First-principles data

cubic RuAl(100) on top of orthorhombic AlGaN$_2$(010) [wurtzite (10-10)]
functional: r²SCAN+rVV10
shortest interfacial contact distance: 2.04 angstrom
interfacial dipole shift: -0.181 eV

AlNbNiRu (space group F-43m)
functional: HSE06
remark: without LO-TO splitting
highest-frequency Γ mode without LO–TO splitting: 298 cm^-1

YbFeRhGe2 (space group I-4m2)
functional: r2SCAN
calculated electronic band gap E$_g$ with SOC included: 0.00 eV

cubic RbF(100) on top of cubic BaO(100)
functional: r²SCAN+rVV10
work of separation per unit area: 0.695 J m⁻²
shortest interfacial contact distance: 2.80 angstrom
interfacial dipole shift: -0.726 eV

RbNbO3 (space group P-1), holes
functional: r²SCAN with spin–orbit coupling
remark: The holes are so heavy that they may hop rather than move in bands, which the calculation assumes
thermopower at 600 K for a doping level of 1e+18 cm⁻³: 738 μV K⁻¹
thermopower at 600 K for a doping level of 1e+19 cm⁻³: 540 μV K⁻¹
thermopower at 600 K for a doping level of 1e+20 cm⁻³: 341 μV K⁻¹
thermopower at 600 K for a doping level of 1e+21 cm⁻³: 141 μV K⁻¹

BP (space group P63mc), temperature: 300
functional: Boltzmann equation in r²SCAN+rVV10
mean phonon thermal conductivity κ$_{ph}$ at 300 K calculated using r2SCAN with van der Waals corrections: 372.9 W/mK
smallest principal value of the lattice thermal conductivity tensor at 300 K from the Boltzmann transport equation with r²SCAN: 310.52 W/mK
lattice thermal conductivity anisotropy ratio κ$_{max}$/κ$_{min}$ at 300 K (BTE, r2SCAN): 1.30
mean relative phonon linewidth at 300 K (BTE, r2SCAN): 0.15 %
off-diagonal fraction κ$_{OD}$/κ$_L$ at 300 K (BTE, r2SCAN): 0.04 %
experimental value: BP (F-43m): thermal conductivity = 350 W/(m K) (300 K)

BaCa2LaRu (space group P4/mmm)
functional: r2SCAN
number of interstitial electrons per formula unit: 0.13

SiTe$_3$Y (space group P-31m)
functional: rev-vdW-DF2
cell volume per atom: 32.7 Å³ per atom